First-principles data

Formula  Space group  Method  Result  measured
D1a WNi$_4$  -  PBEsol  elastic constant C33 348.9 GPa; elastic constant C44 156.8 GPa; highest zone-centre vibration of the computed cell 285.5 cm⁻¹; Poisson's ratio (Hill average) 0.321; longitudinal speed of sound in a polycrystal 5.746 km/s; transverse speed of sound in a polycrystal 2.948 km/s  -
Ga$_4$SiC$_4$  P6$_3$mc, hexagonal  PBEsol  elastic constant C33 292.2 GPa; elastic constant C44 98.75 GPa; Poisson's ratio (Hill average) 0.207; longitudinal speed of sound in a polycrystal 7.514 km/s; transverse speed of sound in a polycrystal 4.568 km/s; elastic Debye temperature 659.5 K  -
W4Ru3  R3m  PBEsol  elastic constant C33 445.6 GPa; elastic constant C44 57.16 GPa; Poisson's ratio (Hill average) 0.388; longitudinal speed of sound in a polycrystal 4.807 km/s; transverse speed of sound in a polycrystal 2.059 km/s; elastic Debye temperature 281.1 K  -
RbCdCl$_2$Br  P4/mmm, tetragonal  CAM-B3LYP  elastic constant C33 53.19 GPa; elastic constant C44 10.62 GPa; Poisson's ratio (Hill average) 0.313; longitudinal speed of sound in a polycrystal 3.669 km/s; transverse speed of sound in a polycrystal 1.913 km/s; elastic Debye temperature 203.8 K  -
delafossite PdCrO$_2$  -  MS2  elastic constant C33 556 GPa; elastic constant C44 52.9 GPa; elastic constant C66 74.3 GPa  -
NbHfS$_4$  P-6m2, hexagonal  LDA  elastic constant C33 59.81 GPa; elastic constant C44 5.36 GPa; Poisson's ratio (Hill average) 0.329  -
413 MAX phase AlTi$_4$N$_3$  -  r²SCANh  elastic constant C33 407 GPa; elastic constant C44 176 GPa; elastic constant C66 168 GPa  -
CsH2PO4  P21/m  PBE0  elastic constant C33 30.5 GPa; elastic constant C44 10.0 GPa; elastic constant C66 5.5 GPa  -
zircon GdVO$_4$  -  BEEF-vdW  elastic constant C33 273 GPa; elastic constant C44 42.3 GPa; elastic constant C66 15.3 GPa  -
RbPbBi  P6$_3$mc, hexagonal  LDA  elastic constant C33 31.96 GPa; elastic constant C44 15.71 GPa; Poisson's ratio (Hill average) 0.290; longitudinal speed of sound in a polycrystal 2.389 km/s; transverse speed of sound in a polycrystal 1.298 km/s; elastic Debye temperature 126.6 K  -
diaoyudaoite (NaAl$_{11}$O$_{17}$)  -  revPBE+D3  elastic constant C33 255 GPa; elastic constant C44 37.4 GPa; elastic constant C66 98.4 GPa  C33 245 GPa (beta alumina, single crystal, inelastic neutron scattering), C44 45 GPa (beta alumina, single crystal, optical interferometry), C66 108 GPa (beta alumina, single crystal, optical interferometry)
hcp Y  -  optB86b-vdW  elastic constant C33 87.2 GPa; elastic constant C44 25.7 GPa  C33 76.9 GPa, C44 24.3 GPa (single crystal)
CsSCN  Pnma, orthorhombic  PBE+D3  elastic constant C33 26.3 GPa; elastic constant C44 1.4 GPa; elastic constant C66 2.8 GPa  -
ZrSiS  P4/nmm, tetragonal  r²SCAN+rVV10  elastic constant C33 214 GPa; elastic constant C44 92.9 GPa; elastic constant C66 134 GPa  -
CaZrO$_3$  R-3, rhombohedral  HSE06  elastic constant C33 181.1 GPa; elastic constant C44 58.04 GPa; Poisson's ratio (Hill average) 0.298; longitudinal speed of sound in a polycrystal 7.138 km/s; transverse speed of sound in a polycrystal 3.829 km/s; elastic Debye temperature 532.8 K  -
zinc-blende CdSe  -  vdW-DF2  elastic constant C33 47.4 GPa; elastic constant C44 18.3 GPa; elastic constant C66 18.3 GPa  -
Ti$_2$Ir$_2$SiGe  P-6m2, hexagonal  PBEsol  elastic constant C33 372.8 GPa; elastic constant C44 69.54 GPa; highest zone-centre vibration of the computed cell 350.7 cm⁻¹; Poisson's ratio (Hill average) 0.320; longitudinal speed of sound in a polycrystal 5.517 km/s; transverse speed of sound in a polycrystal 2.841 km/s  -
BaMn$_2$P$_2$  I4/mmm, tetragonal  optB88-vdW  elastic constant C33 90.7 GPa; elastic constant C44 36.3 GPa; elastic constant C66 47.0 GPa  -
Y$_3$SbO$_6$  R-3, rhombohedral  r²SCAN  elastic constant C33 198.3 GPa; elastic constant C44 53.82 GPa; Poisson's ratio (Hill average) 0.328; longitudinal speed of sound in a polycrystal 6.413 km/s; transverse speed of sound in a polycrystal 3.247 km/s; elastic Debye temperature 437.7 K  -
BaB$_6$  Pm-3m, cubic  r²SCAN+rVV10  elastic constant C33 402 GPa; elastic constant C44 116 GPa; elastic constant C66 116 GPa  -
RbK4CuO2Te  No. 123  PBEsol  elastic constant C33 52.48 GPa; elastic constant C44 6.90 GPa; Poisson's ratio (Hill average) 0.301; longitudinal speed of sound in a polycrystal 3.627 km/s; transverse speed of sound in a polycrystal 1.935 km/s; elastic Debye temperature 209.8 K  -
LaPt2Cu2  P4/mmm  PBEsol  elastic constant C33 216.9 GPa; elastic constant C44 36.44 GPa; Drude plasma energy (mean over directions) 4.380 eV; Drude plasma energy (in the basal plane) 4.715 eV; Drude plasma energy (along c) 3.617 eV; resistivity times mean free path, ρλ (mean over directions) 16.33 10⁻¹⁶ Ω m²  -
AgReO$_4$  I4$_1$cd, tetragonal  r²SCAN  elastic constant C33 64.83 GPa; elastic constant C44 7.90 GPa; Poisson's ratio (Hill average) 0.366; longitudinal speed of sound in a polycrystal 2.650 km/s; transverse speed of sound in a polycrystal 1.217 km/s; elastic Debye temperature 159.7 K  -
ScRhH$_6$  R-3m, rhombohedral  PBEsol  elastic constant C33 150.0 GPa; elastic constant C44 32.62 GPa; Poisson's ratio (Hill average) 0.298; longitudinal speed of sound in a polycrystal 5.798 km/s; transverse speed of sound in a polycrystal 3.108 km/s; elastic Debye temperature 539.3 K  -
WC-type VN  P-6m2, hexagonal  r²SCAN  elastic constant C33 960.9 GPa; elastic constant C44 282.8 GPa; highest zone-centre vibration of the computed cell 640.5 cm⁻¹; Poisson's ratio (Hill average) 0.191; longitudinal speed of sound in a polycrystal 10.71 km/s; transverse speed of sound in a polycrystal 6.622 km/s  VN (Fm-3m): Poisson's ratio 0.256 (film, VRH average of measured elastic constants)
Sc$_4$AlN$_5$  I4/m, tetragonal  PBEsol  elastic constant C33 408.0 GPa; elastic constant C44 175.1 GPa; Poisson's ratio (Hill average) 0.203; longitudinal speed of sound in a polycrystal 10.02 km/s; transverse speed of sound in a polycrystal 6.119 km/s; elastic Debye temperature 913.3 K  -
Ca3Fe2Si3O12  Ia-3d  LAK  elastic constant C33 278 GPa; elastic constant C44 80.5 GPa; elastic constant C66 80.5 GPa  C44 85 GPa (andradite, garnet, single crystal, 298 K, 96 mol% andradite)
LaZr$_2$Ir$_2$  I4/mmm, tetragonal  PBEsol  elastic constant C33 181.1 GPa; elastic constant C44 23.62 GPa; Poisson's ratio (Hill average) 0.385; longitudinal speed of sound in a polycrystal 4.146 km/s; transverse speed of sound in a polycrystal 1.794 km/s; elastic Debye temperature 214.6 K  -
Ca$_2$IrO$_4$  I4/mmm, tetragonal  BEEF-vdW  elastic constant C33 263.0 GPa; elastic constant C44 54.65 GPa; Poisson's ratio (Hill average) 0.339; longitudinal speed of sound in a polycrystal 5.899 km/s; transverse speed of sound in a polycrystal 2.912 km/s; elastic Debye temperature 410.3 K  -
rock-salt YbS  Fm-3m  r²SCAN  elastic constant C33 179 GPa; elastic constant C44 42.0 GPa; elastic constant C66 42.0 GPa  -
Na$_2$ZnO$_2$  I4/mmm, tetragonal  PBEsol  elastic constant C33 171.3 GPa; elastic constant C44 11.42 GPa; Poisson's ratio (Hill average) 0.296; longitudinal speed of sound in a polycrystal 4.849 km/s; transverse speed of sound in a polycrystal 2.608 km/s; elastic Debye temperature 357.1 K  -
BaCaS2  R-3m  r²SCAN  elastic constant C33 90.15 GPa; elastic constant C44 39.38 GPa; Poisson's ratio (Hill average) 0.247; longitudinal speed of sound in a polycrystal 5.093 km/s; transverse speed of sound in a polycrystal 2.954 km/s; elastic Debye temperature 321.8 K  -